Calculated properties

1. Co2NiSn intermetallic (space group P4/mmm, no. 123): r2SCAN (remark: doubtful: it relaxed to a cell whose proportions differ from the given one's by over 8%; without LO-TO splitting) highest Γ-point phonon frequency 254 cm-1
2. Ga2SeTe2 (space group Cc, no. 9), (010) biaxial strain, ε = -1%: evGW0@r²SCAN theoretical bandgap energy 2.2 eV [observed: unstrained Ga2SeTe2 (defect zincblende with ordered vacancy planes, F-43m): band gap 1.22 eV (optical transmission and reflectance)]
3. Li4CrPaO6 (space group C2): r²SCAN+U E_form -2.7 eV/atom
4. calcium aluminum nitride (Ca3Al3N5) (space group P-1, no. 2): HSE06 magnetic moment 0.0 μB/atom
5. molybdenum gallium carbide (Mo2Ga2C) (space group P63/mmc, no. 194): r2SCAN unscreened plasma frequency 3.6 eV, ⟨v_F²⟩^(1/2) 0.45 ×10⁶ m/s, N_↑(EF) + N_↓(EF) 0.35 per eV per atom, electron–phonon mass-enhancement parameter λ 0.30, electron-phonon coupling parameter for transport 0.34, λtr-weighted median phonon energy 23 meV
6. P21/m Zn3Mo2O9(101) on P2/c ScTaO4(11-1): r²SCAN+rVV10 with HSE06 band edges valence-band offset (film minus the substrate) 0.732 eV, conduction-band offset (film minus the substrate) -0.656 eV
7. Y6In2Al intermetallic (space group P-62m, no. 189): r2SCAN density of states at the Fermi energy 0.65 per eV per atom
8. RhCu3 intermetallic (space group Cmmm, no. 65): r2SCAN nearest-neighbour Cu–Cu distance 2.57 angstrom, nearest-neighbour bond length d(Rh–Cu) 2.57 angstrom
9. Na2Nb2Se3S (space group P3m1, no. 156): WC theoretical minimum direct energy gap 1.018 eV
10. CaHgSn intermetallic (space group P63/mmc, no. 194), in the CaZnSn lattice: HSE06 theoretical bandgap energy 0.0 eV
11. Ba4Ir intermetallic (space group Fdd2, no. 43): r2SCAN total spin magnetic moment with spin-orbit coupling 0.69 μB per formula unit
12. mercury strontium arsenide (Hg4SrAs2) (space group R-3m, no. 166), uniaxial [11-20] strain of -2.4%, laterally clamped: r2SCAN average nearest-neighbor distance 2.913 angstrom, distance from arsenic to the closest atom in its first coordination shell 2.835 angstrom, distance from arsenic to the furthest atom in its first coordination sphere 3.603 angstrom
13. lithium bismuth manganese fluoride (LiBiMnF6) (space group P-31c, no. 163): r²SCAN+U largest on-site spin moment (sphere-integrated) 4.25 Bohr magnetons
14. I4/mmm PbF4(001) on P4/nmm LaCuOS(001): r²SCAN+rVV10 interfacial work of separation 2.13 J/m2, shortest nearest-neighbor distance across the interface 1.83 angstrom
15. magnesium tantalum oxide (MgTa2O6) (space group Fddd, no. 70): HSE06 cell volume per atom 12 A^3/atom [observed: MgTa2O6 (P42/mnm): volume 11.38 Å³/atom (diffraction)]
16. InPo (space group P63/mmc, no. 194): HSE06 theoretical bandgap energy 0.1 eV
17. SrRhGa intermetallic (space group P4/nmm, no. 129): r2SCAN average Bader charge of Sr 1.30 e, average Bader charge of Rh -0.88 e, average Bader charge of Ga -0.41 e
18. Cs2SeI4 (space group I4/mmm, no. 139), ε_biax = +2.4% in the (001) plane, all other strains zero: r²SCAN+D3(BJ) ε(0) 7
19. potassium niobium chloride (KNb2Cl11) (space group P-1, no. 2): r²SCAN+rVV10 E_form -1.7 eV/atom
20. indium molybdenum selenide (InMo3Se3) (space group P63/m, no. 176), free carriers (electrons): r²SCAN+SOC (remark: The undoped crystal's own electrons and holes change the coefficient by 10 μV/K or more up to 10²⁰ per cm³ at 300 K, up to 10²⁰ at 600 K and up to 10²¹ at 900 K, and the second set's often at heavier doping and lower temperature too. Those values, of which some even have their sign reversed, hang on the overlap, and on giving electrons and holes the same relaxation time. r2SCAN can close a real gap. HSE06 gives these bands no gap) S (300 K, doping 1e+19 cm⁻³) 7 μV/K, S (300 K, doping 1e+21 cm⁻³) -20 μV/K
21. SrPdIn intermetallic (space group C2/m, no. 12): r2SCAN spectral width of the hyperbolic regime 0.00 eV, avg. Im ε_inter for λ from 800 to 2500 nm 34
22. Fm-3m CaS(100) on P4/nmm LaCuOS(001), fit 3: r²SCAN+rVV10 interfacial work of separation 0.925 J/m2, shortest nearest-neighbor distance across the interface 2.29 angstrom, interfacial dipole energy -1.04 eV
23. tungsten oxide (WO3) (space group Pnma, no. 62), free carriers (electrons): HSE06+SOC S (900 K, doping 1e+18 cm⁻³) -689 μV/K, S (900 K, doping 1e+19 cm⁻³) -492 μV/K, S (900 K, doping 1e+20 cm⁻³) -300 μV/K, S (900 K, doping 1e+21 cm⁻³) -117 μV/K
24. NbPt6Cu5 (space group Cmmm): r2SCAN average Bader charge of Nb 1.72 e, average Bader charge of Pt -0.57 e, average Bader charge of Cu 0.34 e